Simulation summary

1. InBa2SbSe5 [Cmc21]: r2SCAN+rVV10 splitting of the top two valence bands 0.39 eV
2. ZnS [P3m1], at 600 K: r2SCAN meta-GGA lattice component of thermal conductivity (κl) 11 W/mK, lattice thermal conductivity κl in the absence of isotopic disorder 11 W/mK, κL at 100 nm grain size 5.6 W/mK, phonon thermal diffusivity 5.1 mm²/s, ρc_v 2.06 MJ/(m³ K), heat-capacity-weighted phonon–phonon linewidth in per cent of frequency 4.1
3. NiSrTeO6 [P312]: MGGAC CBM effective mass 2.44 m₀
4. InAl2NAs2 [I-4m2], +1% biaxial strain in the (001) plane: DFT (PBEsol) lowest zone-center optical phonon frequency (negative if imaginary) 54.72 cm-1
5. BaGaSnH [P3m1]: HSE06 hybrid DFT density 5.607 g/cm3, mean NN distance 2.214 angstrom, a-axis lattice constant 4.560 angstrom, unit-cell parameter c 5.373 angstrom, average nearest-neighbor distance for gallium atoms 1.728 angstrom
6. Y3Ir2Ga [P4/mmm]: r2SCAN meta-GGA abs. cross section per particle volume (small sphere in water, 400–700 nm) 20 μm²/μm³, abs. cross section per particle volume (small sphere in water, 700–1350 nm) 5.0 μm²/μm³
7. InAu5La [I-4m2]: r2SCAN meta-GGA lightness (L*) 82, CIE 1976 a* coordinate 1, b* coordinate in CIELAB colour space 7, C* value in CIELAB color space 7
8. Na2SnSiO4(CO3) [P21/m]: r2SCAN meta-GGA conduction-band effective mass along b 0.49 m₀, effective electron mass at 6° to the a* axis 0.58 m₀, electron effective mass me* at 6° from c 0.85 m₀
9. film of InGaP2(112) (P-4m2) [zincblende (110)] on Si3Ge(112) (P-4m2) [diamond structure (110)]: r2SCAN+rVV10 with dielectric-dependent hybrid r2SCAN band edges (remark: not checked against measurements) valence band lineup (film measured from the substrate) -0.54 eV, conduction band lineup (film measured from the substrate) 0.56 eV
10. Y2SrSi3O10 [P-1], H interstitial: HSE06 hybrid DFT (+/-) thermodynamic transition level above the valence band edge 4.55 eV, (+/-) thermodynamic transition level below the conduction band edge 2.26 eV
11. Pd2NiAs2 [Ibam]: r2SCAN meta-GGA nickel 3d density of states at the Fermi energy per eV per nickel atom 0.44, palladium 4d density of states at the Fermi energy per eV per palladium atom 0.24, arsenic 4s density of states at the Fermi energy per eV per arsenic atom 0.033, arsenic 4p density of states at the Fermi energy per eV per arsenic atom 0.41
12. NiCa4O6 [R-3c], vacancy on the Ca sublattice, Wyckoff 6a, (x, y, z) = (0, 0, 0.25), μi fixed by the compound's decomposition products: r2SCAN with HSE06 band edges (remark: further charges may be stable) charge-state +2 formation energy (EF at the VB maximum) 1.30 eV, charge-state 0 formation energy (EF at the VB maximum) 2.94 eV, charge-state -1 formation energy (EF at the VB maximum) 3.89 eV, charge-state -2 formation energy (EF at the VB maximum) 5.24 eV
13. BaBi(CO3)2 [C2/c]: r2SCAN meta-GGA ΔHf -1.82 eV per atom
14. anatase TiO2 [I41/amd], Ti 2p3/2 core level: HSE06 hybrid DFT core-level binding energy referenced to the VBM 455.28 eV
15. Zn4B6O13 [I-43m]: r2SCAN meta-GGA calculated lowest direct bandgap 4.26 eV [measured: band gap 5.71 eV (UV cutoff edge in transmission)]
16. Pt2KS3 [R-3m]: r2SCAN + SOC (remark: The undoped crystal's own electrons and holes change the coefficient by 10 μV/K or more up to 10¹⁸ per cm³ at 900 K, and the second set's often at heavier doping and lower temperature too. Those values hang on the gap, and on giving electrons and holes the same relaxation time. r2SCAN usually makes a gap too narrow. HSE06 gives these bands a gap of 2.03 eV) undoped Seebeck coefficient at 900 K -602 uV/K